Computed values

Compound; Symmetry; Case; Functional; Remark; Result; measured
RhNi2La2; Immm; -; r2SCAN; -; "number of 5d electrons per lanthanum atom in filled states 2.4; La 5d-band center vs. EF (occupied states) -2.40 eV; number of 4f electrons per lanthanum atom in filled states 0.2; La 4f-band center vs. EF (occupied states) -1.79 eV; number of 3d electrons per nickel atom in filled states 8.8; Ni 3d-band center vs. EF (occupied states) -1.76 eV"; -
InAuCa; Pnma; -; r2SCAN; without LO-TO splitting; highest-frequency Γ mode without LO–TO splitting 189 cm⁻¹; -
ordered CaSn0.5Si0.5As2; I-4; -; BEEF-vdW; doubtful; CBM effective mass 0.17 m0; -
YMg3Cu; I4mm; -; r2SCAN; -; "position of the reflectivity dip 550 nm; reflectivity at the dip 57 %"; -
SbSiTe3; R-3; -; HSE06; -; "calculated smallest direct gap 0.92 eV; calculated band gap including spin-orbit coupling 0.66 eV"; band gap = 0.6 eV (powder, optical absorption edge)
K2H2Po; C2/c; -; r²SCAN+rVV10; -; "E_hull 0.0 meV atom⁻¹; crystal binding energy relative to isolated atoms 2.44 eV atom⁻¹; theoretical density 3.37 g cm⁻³; formation energy per atom including spin-orbit coupling -0.609 eV atom⁻¹"; -
ordered In0.75Al0.25As0.5Sb0.5; Pmm2; under uniaxial strain of +3% in the [010] direction; PET-OMAD-S (machine-learned potential); -; min. optical phonon freq. at Γ (imag. as negative) 37.18 cm⁻¹; -
PtMgScLi; F-43m; -; r2SCAN; -; ΔHf -0.72 eV atom⁻¹; -